Ba$_2$Ca$_2$As$_2$O in I4/mmm was studied in HSE, where its electronic permittivity equals 7.05, its refractive index equals 2.66, its birefringence equals 0.206, its reflectance below the gap equals 0.205 and its electronic polarisability equals 29.7 Å³ per formula unit.

La$_2$ScTiS$_6$ in P2$_1$/c was studied in r2SCAN and HSE06, where its electronic permittivity equals 7.15, its ionic permittivity equals 14.6, its refractive index equals 2.67, its birefringence equals 0.076, its reflectance below the gap equals 0.208 and its electronic polarisability equals 35.6 Å³ per formula unit.

Ba$_2$HfTe$_2$S$_2$ in I4/mmm was studied in r2SCAN and r2SCAN+rVV10, where its electronic permittivity equals 7.78, its ionic permittivity equals 17.7, its refractive index equals 2.79, its birefringence equals 0.035, its reflectance below the gap equals 0.223 and its electronic polarisability equals 35.9 Å³ per formula unit.

Ca2Mn2O7 in P-1 was studied in HSE, where its electronic permittivity equals 4.04, its refractive index equals 2.01, its birefringence equals 0.210, its reflectance below the gap equals 0.113 and its electronic polarisability equals 16.8 Å³ per formula unit.

Y$_2$MnCrO$_6$ in P2$_1$/c was studied in HSE, where its electronic permittivity equals 4.82, its refractive index equals 2.20, its birefringence equals 0.088, its reflectance below the gap equals 0.140 and its electronic polarisability equals 14.9 Å³ per formula unit.

Within HSE, Ca2CdAs2 in Cmc21 is found to have an electronic permittivity of 8.89, a refractive index of 2.98, a birefringence of 0.078, a reflectance below the gap of 0.248 and an electronic polarisability of 21.7 Å³ per formula unit.

C₂H₈B₂F₆LiNO in Cmcm was studied in HSE, where its electronic permittivity equals 1.94, its refractive index equals 1.39, its birefringence equals 0.008, its reflectance below the gap equals 0.027 and its electronic polarisability equals 10.7 Å³ per formula unit.

Within r²SCAN, In$_2$O(PO$_4$) in P$\bar{1}$ is found to have an electronic permittivity of 3.96, an ionic permittivity of 8.20, a refractive index of 1.99, a birefringence of 0.224, a reflectance below the gap of 0.110 and an electronic polarisability of 11.9 Å³ per formula unit.

FeB$_2$O$_4$ in P$\bar{1}$ was studied in HSE, where its electronic permittivity equals 3.36, its refractive index equals 1.83, its birefringence equals 0.050, its reflectance below the gap equals 0.086 and its electronic polarisability equals 5.96 Å³ per formula unit.

RbNdO$_2$ in R$\bar{3}$m was studied in HSE, where its electronic permittivity equals 3.41, its refractive index equals 1.85, its birefringence equals 0.127, its reflectance below the gap equals 0.088 and its electronic polarisability equals 8.03 Å³ per formula unit.

CoV$_5$O$_{12}$ in P1 was studied in r2SCAN+U and HSE06, where its electronic permittivity equals 7.11, its ionic permittivity equals 5.62, its refractive index equals 2.67, its birefringence equals 0.613, its reflectance below the gap equals 0.206 and its electronic polarisability equals 38.6 Å³ per formula unit.

Within r2SCAN and r2SCAN+rVV10, Cd$_3$BeSe$_4$ in P$\bar{4}$3m is found to have an electronic permittivity of 6.31, an ionic permittivity of 3.30, a refractive index of 2.51, a birefringence of 0.000, a reflectance below the gap of 0.185 and an electronic polarisability of 30.6 Å³ per formula unit.

BaSrMgAs$_2$ in Cmc2$_1$ was studied in r2SCAN and r2SCAN+rVV10, where its electronic permittivity equals 7.85, its ionic permittivity equals 6.87, its refractive index equals 2.80, its birefringence equals 0.078, its reflectance below the gap equals 0.225 and its electronic polarisability equals 25.2 Å³ per formula unit.

Within HSE, Na$_4$FeO$_4$ in P$\bar{1}$ is found to have an electronic permittivity of 3.06, a refractive index of 1.75, a birefringence of 0.162, a reflectance below the gap of 0.074 and an electronic polarisability of 11.5 Å³ per formula unit.

YTiSbO$_6$ in P312 was studied in r2SCANh, where its electronic permittivity equals 4.07, its lowest optical vibration at Γ equals 116 cm⁻¹ and its highest vibration at Γ, with the longitudinal shift equals 750 cm⁻¹.

SrTi4O8 in P-1 was studied in HSE, where its electronic permittivity equals 3.94, its refractive index equals 1.98, its birefringence equals 0.565, its reflectance below the gap equals 0.109 and its electronic polarisability equals 22.0 Å³ per formula unit.

Sr$_2$GdRuO$_6$ in I4/m was studied in r2SCAN and HSE06 (remark: has imaginary modes), where its electronic permittivity equals 4.93, its refractive index equals 2.22, its birefringence equals 0.013, its reflectance below the gap equals 0.144, its electronic polarisability equals 18.9 Å³ per formula unit and its highest polar longitudinal frequency equals 754 cm-1.

Ni2ScSbO6 in R3 was studied in HSE, where its electronic permittivity equals 4.18, its refractive index equals 2.04, its birefringence equals 0.017, its reflectance below the gap equals 0.118 and its electronic polarisability equals 13.3 Å³ per formula unit.

Within r2SCAN+U and HSE06, CuNi$_3$O$_4$ in Cmmm is found to have an electronic permittivity of 5.39, an ionic permittivity of 7.79, a refractive index of 2.32, a birefringence of 0.186, a reflectance below the gap of 0.158 and an electronic polarisability of 10.5 Å³ per formula unit.

HgAs2 in P-3m1 was studied in HSE, where its electronic permittivity equals 12.9, its refractive index equals 3.59, its birefringence equals 0.421, its reflectance below the gap equals 0.318 and its electronic polarisability equals 15.4 Å³ per formula unit.

Gd$_3$InO$_6$ in R$\bar{3}$ was studied in HSE06, on the structure from r2SCAN+rVV10, where its electronic permittivity equals 3.76.

Within r2SCAN and r2SCAN+rVV10, GeAs2Te4 in R-3m (remark: has imaginary modes) is found to have an electronic permittivity of 66.3, a refractive index of 8.14, a birefringence of 1.893, a reflectance below the gap of 0.610, an electronic polarisability of 43.9 Å³ per formula unit and a highest polar longitudinal frequency of 192 cm-1.

Within r2SCAN+U and HSE06, Cr$_2$Ti$_4$O$_{11}$ in P$\bar{1}$ is found to have an electronic permittivity of 5.68, an ionic permittivity of 42.5, a refractive index of 2.38, a birefringence of 0.166, a reflectance below the gap of 0.167 and an electronic polarisability of 25.5 Å³ per formula unit.

matlockite-type BaBrF in P4/nmm was studied in r2SCAN and r2SCAN+rVV10, where its electronic permittivity equals 3.10, its ionic permittivity equals 4.95, its refractive index equals 1.76, its birefringence equals 0.020, its reflectance below the gap equals 0.076 and its electronic polarisability equals 7.35 Å³ per formula unit. In the lab, it shows a refractive index of 1.724 (powder, at 589 nm, along c, grain immersion in white light).